DFT results

Compound & Space group & Case & Functional & Result & experimental value \\
\hline
Rb2PdC2 & P-3m1 & +1.5% biaxial strain in the (0001) plane & PBE & wavenumber of the lowest-lying optical phonon at the Brillouin zone centre (negative if imaginary) 35.92 cm^-1; average ε$_∞$ 5.069; n$_∞$ (orientational average) 2.252 & - \\
HfPdSi & F$\bar{4}$3m, no. 216 & - & PBEsol & wavenumber of the lowest-lying optical phonon at the Brillouin zone centre (negative if imaginary) 200.1 cm^-1; average ε$_∞$ 17.51; average κ$_L$ at 300 K 41.40 W m⁻¹ K⁻¹; mean κ$_{lat}$ of the monoisotopic crystal at T = 300 K 42.54 W m⁻¹ K⁻¹; n$_∞$ (orientational average) 4.184; signed birefringence (n$_ε$ − n$_ω$) 0.000 & - \\
cubic indium(III) phosphide & F$\bar{4}$3m, no. 216 & [111] axis strained uniaxially by -2% & LDA & wavenumber of the lowest-lying optical phonon at the Brillouin zone centre (negative if imaginary) 312.1 cm^-1 & - \\
Fe$_7$Co$_5$Ni$_2$ & P2/m, no. 10 & - & EAM (force field) & wavenumber of the lowest-lying optical phonon at the Brillouin zone centre (negative if imaginary) 80.66 cm^-1 & - \\
HfNbCN & P3m1, no. 156 & - & SevenNet-l3i5 (machine-learned potential) & wavenumber of the lowest-lying optical phonon at the Brillouin zone centre (negative if imaginary) 152.6 cm^-1 & - \\
TiMo3Al2C2 & P3m1 & - & r2SCAN & wavenumber of the lowest-lying optical phonon at the Brillouin zone centre (negative if imaginary) 85.49 cm^-1 & - \\
CaSSe4 & Cmcm & - & MACE-MPA-0 (machine-learned potential) & wavenumber of the lowest-lying optical phonon at the Brillouin zone centre (negative if imaginary) -45.55 cm^-1 & - \\
NbMoGe$_4$ & P4/mmm, no. 123 & - & PBEsol & wavenumber of the lowest-lying optical phonon at the Brillouin zone centre (negative if imaginary) 127.1 cm^-1; phonon resistivity ρ$_{ph}$ perpendicular to c at T = 300 K 16.98 μΩ-cm; phonon-limited resistivity along the c axis at 300 K 53.26 μΩ-cm; total EPC strength λ 0.212; electronic mean free path ℓ at 300 K 10.30 nm & - \\
YAlN$_2$ & P3m1, no. 156 & - & PBEsol & wavenumber of the lowest-lying optical phonon at the Brillouin zone centre (negative if imaginary) 170.0 cm^-1; average ε$_∞$ 6.252; n$_∞$ (orientational average) 2.500; signed birefringence (n$_ε$ − n$_ω$) -0.136 & - \\
ordered Sc$_{0.5}$Al$_{0.5}$N & P$\bar{4}$m2, no. 115 & -0.8% biaxial strain parallel to (001) & PET-MAD-S 1.6+D3(BJ) (machine-learned potential) & wavenumber of the lowest-lying optical phonon at the Brillouin zone centre (negative if imaginary) 280.1 cm^-1 & - \\
ordered In$_{0.5}$Ga$_{0.5}$P$_{0.5}$As$_{0.5}$ & R3m, no. 160 & +0.5% biaxial strain parallel to (0001) & PBEsol & wavenumber of the lowest-lying optical phonon at the Brillouin zone centre (negative if imaginary) 52.89 cm^-1 & - \\
rock-salt NaCl & Fm$\bar{3}$m, no. 225 & -1.5% biaxial strain parallel to (001) & r2SCAN & wavenumber of the lowest-lying optical phonon at the Brillouin zone centre (negative if imaginary) 169.2 cm^-1 & - \\
NbTiCN & P3m1, no. 156 & - & r2SCAN & wavenumber of the lowest-lying optical phonon at the Brillouin zone centre (negative if imaginary) 165.1 cm^-1; phonon resistivity ρ$_{ph}$ perpendicular to c at T = 300 K 73.48 μΩ-cm; phonon-limited resistivity along the c axis at 300 K 155.9 μΩ-cm; total EPC strength λ 0.954; electronic mean free path ℓ at 300 K 1.507 nm & - \\
K$_4$ZnAs$_2$ & R$\bar{3}$m, no. 166 & +2% biaxial strain parallel to (0001) & PET-MAD-S 1.6 (machine-learned potential) & wavenumber of the lowest-lying optical phonon at the Brillouin zone centre (negative if imaginary) 37.82 cm^-1 & - \\
breithauptite (nickel antimonide) & P6$_3$/mmc, no. 194 & - & SevenNet-l3i5 (machine-learned potential) & wavenumber of the lowest-lying optical phonon at the Brillouin zone centre (negative if imaginary) 107.3 cm^-1 & - \\
KSnAs & P6$_3$mc, no. 186 & - & PBEsol & wavenumber of the lowest-lying optical phonon at the Brillouin zone centre (negative if imaginary) 33.81 cm^-1; average κ$_L$ at 300 K 2.664 W m⁻¹ K⁻¹; κ$_L$ perpendicular to c at 300 K 3.176 W m⁻¹ K⁻¹; lattice thermal conductivity parallel to c (300 K) 1.640 W m⁻¹ K⁻¹; mean κ$_{lat}$ of the monoisotopic crystal at T = 300 K 2.699 W m⁻¹ K⁻¹ & - \\
hcp magnesium metal & - & (0001) biaxial strain, ε$_∥$ = +1.5%, ε$_⊥$ = 0 & PBEsol & wavenumber of the lowest-lying optical phonon at the Brillouin zone centre (negative if imaginary) 127.1 cm^-1; phonon resistivity ρ$_{ph}$ perpendicular to c at T = 300 K 4.284 μΩ-cm; phonon-limited resistivity along the c axis at 300 K 3.819 μΩ-cm; total EPC strength λ 0.263; electronic mean free path ℓ at 300 K 24.34 nm & unstrained Mg (P63/mmc): resistivity 3.78 μΩ cm (single crystal, along c, 293 K), electron–phonon coupling constant 0.28 (point-contact (transport-like) lambda, free-electron model, point-contact spectroscopy); unstrained Mg (hcp, P63/mmc): resistivity 4.52 μΩ cm (in the basal plane, 293 K) \\
GaAlO$_3$ & R3m, no. 160 & +0.5% biaxial strain parallel to (0001) & rev-vdW-DF2 & wavenumber of the lowest-lying optical phonon at the Brillouin zone centre (negative if imaginary) 119.4 cm^-1 & - \\
rock-salt sodium bromide & - & [001] axis strained uniaxially by -2% & PBEsol & wavenumber of the lowest-lying optical phonon at the Brillouin zone centre (negative if imaginary) 132.8 cm^-1; average κ$_L$ at 300 K 3.128 W m⁻¹ K⁻¹; κ$_L$ perpendicular to c at 300 K 2.782 W m⁻¹ K⁻¹; lattice thermal conductivity parallel to c (300 K) 3.819 W m⁻¹ K⁻¹; mean κ$_{lat}$ of the monoisotopic crystal at T = 300 K 3.147 W m⁻¹ K⁻¹ & unstrained NaBr (Fm-3m): thermal conductivity 2.8 W/(m K) (300 K), thermal conductivity 2.5 W/(m K) (polycrystal, 273 K, pressed at 8000 atm), thermal conductivity 2.5 W/(m K) (298 K) \\
NaInS$_2$ & R$\bar{3}$m, no. 166 & - & LDA & wavenumber of the lowest-lying optical phonon at the Brillouin zone centre (negative if imaginary) 129.5 cm^-1 & - \\
TiTaAg2 & P-6m2 & - & PET-OMAD-S (machine-learned potential) & wavenumber of the lowest-lying optical phonon at the Brillouin zone centre (negative if imaginary) 57.48 cm^-1 & - \\
AlB2-type tantalum diboride & P6/mmm, no. 191 & sheared by +5.4% between the [1$\bar{1}$00] and [0001] axes & PBEsol & wavenumber of the lowest-lying optical phonon at the Brillouin zone centre (negative if imaginary) 380.0 cm^-1; total EPC strength λ 0.939; electronic mean free path ℓ at 300 K 6.226 nm & - \\
wurtzite lithium iodide & - & - & PBEsol & wavenumber of the lowest-lying optical phonon at the Brillouin zone centre (negative if imaginary) 29.08 cm^-1 & - \\
fluorite-type lanthanum dihydride & Fm$\bar{3}$m, no. 225 & - & PET-MAD-S 1.6 (machine-learned potential) & wavenumber of the lowest-lying optical phonon at the Brillouin zone centre (negative if imaginary) 817.3 cm^-1 & - \\
TiTaCSi & R3m, no. 160 & - & PET-OMat-S (machine-learned potential) & wavenumber of the lowest-lying optical phonon at the Brillouin zone centre (negative if imaginary) 151.7 cm^-1 & - \\
potassium tetrafluorobromate(III) (KBrF$_4$) & I4/mcm, no. 140 & - & PET-OMAD-S (machine-learned potential) & wavenumber of the lowest-lying optical phonon at the Brillouin zone centre (negative if imaginary) 64.76 cm^-1 & - \\
rhombohedral yttrium oxyfluoride & R$\bar{3}$m, no. 166 & - & SevenNet-0 (machine-learned potential) & wavenumber of the lowest-lying optical phonon at the Brillouin zone centre (negative if imaginary) 127.0 cm^-1 & - \\
orthorhombic sodium fluoborate & - & +2% biaxial strain parallel to (001) & PBE & wavenumber of the lowest-lying optical phonon at the Brillouin zone centre (negative if imaginary) 32.75 cm^-1; average ε$_∞$ 1.727; n$_∞$ (orientational average) 1.314 & unstrained NaBF4 (Cmcm): refractive index 1.307 (at 589 nm, greatest principal value) \\
α-B & R-3m & - & PBEsol & wavenumber of the lowest-lying optical phonon at the Brillouin zone centre (negative if imaginary) 489.1 cm^-1; average κ$_L$ at 300 K 114.1 W m⁻¹ K⁻¹; κ$_L$ perpendicular to c at 300 K 88.57 W m⁻¹ K⁻¹; lattice thermal conductivity parallel to c (300 K) 165.1 W m⁻¹ K⁻¹; mean κ$_{lat}$ of the monoisotopic crystal at T = 300 K 133.1 W m⁻¹ K⁻¹ & B (phase not stated): thermal conductivity 27 W/(m K) (crystalline); B (rhombic): thermal conductivity 27.4 W/(m K) (298 K) \\
hexagonal close-packed yttrium & - & (0001) biaxial strain, ε$_∥$ = +1.5%, ε$_⊥$ = 0 & r2SCAN & wavenumber of the lowest-lying optical phonon at the Brillouin zone centre (negative if imaginary) 87.47 cm^-1; phonon resistivity ρ$_{ph}$ perpendicular to c at T = 300 K 84.68 μΩ-cm; phonon-limited resistivity along the c axis at 300 K 33.76 μΩ-cm; total EPC strength λ 0.637; electronic mean free path ℓ at 300 K 2.175 nm & unstrained Y (α, P63/mmc): electron–phonon coupling constant 0.3; unstrained Y (α, hcp, P63/mmc): resistivity 72 μΩ cm (in the basal plane, 298 K), resistivity 35 μΩ cm (along c, 298 K) \\
NaN3 & R-3m & +1.6% biaxial strain in the (0001) plane & PBEsol & wavenumber of the lowest-lying optical phonon at the Brillouin zone centre (negative if imaginary) 122.0 cm^-1 & - \\
hcp elemental silver & - & - & PBE & wavenumber of the lowest-lying optical phonon at the Brillouin zone centre (negative if imaginary) 64.01 cm^-1 & - \\